At the HSE06 level, an Al$_4$CON$_2$(110) slab [#121] (top layer Al$_2$CO, then Al$_2$N$_2$, from the bulk band edges) shows a surface ionization potential of 6.36 eV. According to DD-RSH-CAM+SOC, Ba$_2$MgSe$_2$I$_2$ [#139] has a computed band gap of 3.25 eV. At the r²SCAN level, Mg2AuGa2 [C2/m] shows an absorptive part of the interband relative permittivity at 0.5 eV of 97, an absorptive part of the interband relative permittivity at 0.75 eV of 53, an absorptive part of the interband relative permittivity at 1 eV of 34, an absorptive part of the interband relative permittivity at 1.25 eV of 28, an absorptive part of the interband relative permittivity at 1.5 eV of 22 and an absorptive part of the interband relative permittivity at 2 eV of 29. At the HSE06 level, Ag3BiSe3 [R-3] shows a computed direct band gap of 1.57 eV, a computed band gap in the presence of spin-orbit coupling of 1.03 eV and a computed direct band gap with SOC of 1.15 eV. According to r²SCAN, Ba2Ir12Si7 [P-6] has a computed band gap in the presence of spin-orbit coupling of 0.00 eV. At the optB88-vdW level, BaHgAsH [#129] shows a lowest optical phonon frequency at Γ (imaginary shown as negative) of 34.02 cm^-1. At the mBJ level, bixbyite Dy$_2$O$_3$ (structure from r2SCAN relaxation) (remark: 4f levels left out) shows a computed direct band gap of 6.38 eV. In the lab, it shows a band gap of 5.0 eV. At the HSE06+D3 level, GdFeO3 [Pnma] shows a volume per atom of 11.2 A^3/atom. In experiments on GdFeO3 (Pnma), the volume is 11.50 Å³/atom (diffraction). At the r²SCAN level, Ba6Au3Bi [P21/m] shows a volume per atom of 43.0 A^3/atom. At the r²SCAN level, a VSi$_2$(111) slab [#70] shows a work function of 4.52 eV. When VSi2 (P6222) is measured, the work function is 3.2 eV (298 K). At the r²SCAN level, Na2LaInTe4 [P2/m] shows a volume per atom of 32.9 A^3/atom. According to r²SCAN+U, Mg$_{14}$ZnVO$_{16}$ [#123] has an electron DOS mass m$_{de}$ of 0.38 mₑ, an effective density of states for electrons at T = 300 K of 5.9e+18 cm⁻³, an energy separation to the next conduction band of the same spin of 1.71 eV, a m$_{dh}$* of 28 mₑ, a hole effective density of states (Nv) at 300 K of 3.7e+21 cm⁻³ and a valence-band separation E$_{v1}$ − E$_{v2}$ within the VBM spin channel of 0.00 eV. At the r²SCAN+rVV10 level, melt-quenched amorphous Te$_{0.84}$Ge$_{0.08}$Sb$_{0.08}$ (remark: a learned potential made the glass) shows a mass density ρ$_m$ of 5.67 g/cm3. At the r²SCAN+rVV10 level, a Zr$_6$CO$_2$(10-10) slab [#162] (d$_{slab}$ = 19.5 Å) shows a density of states within about 0.2 eV of the Fermi energy of 0.743 states/eV per atom. According to r²SCAN+rVV10, C8H16 [P21/c] has a m*$_h$ (4° off [10−1]) of 1.8 mₑ, a hole mass 28° off the bc-plane normal of 2.7 mₑ and an effective mass of holes in the b direction of 3.6 mₑ. According to r²SCAN, HfZr$_2$C$_3$ [#164] has a Hf 5d contribution to N(E$_F$) in states per eV per Hf atom of 0.071, a Zr 4d contribution to N(E$_F$) in states per eV per Zr atom of 0.083 and a C 2p contribution to N(E$_F$) in states per eV per C atom of 0.16. According to r²SCAN, perovskite LaZrO$_2$N (absolute temperature 300 K) has a phononic part of the thermal conductivity of 3.6 W/m-K, an isotopically pure lattice thermal conductivity of 3.6 W/m-K, a phonon thermal conductivity for a grain size of 100 nm of 2.7 W/m-K, a lattice thermal diffusivity of 1.5 mm²/s, an isochoric heat capacity per unit volume of 2.40 MJ/(m³ K) and a specific-heat-weighted anharmonic phonon linewidth in percent of frequency of 3.6. According to r²SCAN, Ta2VC2 [C2/m] has a ħω_p of 3.89 eV, a root-mean-square Fermi velocity of 4.23 ×10⁵ m/s, a ρλ of 14.6 ×10⁻¹⁶ Ω m², a min. plasma freq. of 3.16 eV, a maximum plasma energy ħω_p of 4.46 eV and a ρ × λ (best axis) of 11.8 ×10⁻¹⁶ Ω m². At the r²SCAN level, double perovskite Ba$_2$InSbO$_6$ shows a linear pressure coefficient of E$_g$ of 79.3 meV/GPa, a computed derivative of the band gap with respect to ln V of -11.9 eV, a computed volume deformation potential of the minimum direct band gap of -11.9 eV and a B of 149 GPa. At the r²SCAN level, ZrRu$_4$Sn$_3$ [#139] shows a N(E$_F$) of 0.23 per eV per atom. According to r²SCAN with spin-orbit coupling, HgCdTe2 [I-42d] has a r²SCAN-calculated overall uniaxial share of spin polarisation at the conduction band edge of 50 % and a valley splitting energy at the top of the valence band with the r2SCAN meta-GGA of 0.000 meV. According to r²SCAN, BaAuO2 [C2/m] has a net magnetization of 0.00 Bohr magnetons per atom. According to r²SCAN with spin–orbit coupling, conduction-band electrons in Sr$_3$Ga$_2$N$_4$ [#52] has an absolute Seebeck coefficient S(T = 900 K) at doping level N = 1e+18 cm⁻³ of -476 uV/K, an absolute Seebeck coefficient S(T = 900 K) at doping level N = 1e+19 cm⁻³ of -281 uV/K and an absolute Seebeck coefficient S(T = 900 K) at doping level N = 1e+20 cm⁻³ of -114 uV/K. According to r²SCAN+rVV10, P-6m2 MoC(10-10) on P63/mmc Os(10-10) has a work per unit area to separate the interface into two free surfaces of 5.68 J/m^2, a smallest cross-interface atomic separation of 1.92 Å and a Φ(MoC) − Φ(Os) of 0.390 eV.